Experimentally, ZnSiO3 (C2/c) has a volume of 11.05 Å³/atom (diffraction). r2SCAN gives ilmenite-type zinc metasilicate a volume of 9.0 Å³ per atom.

r2SCAN gives the (001) surface of AgAl3As2Te2 [P-4m2] a surface ionization energy of 4.63 eV.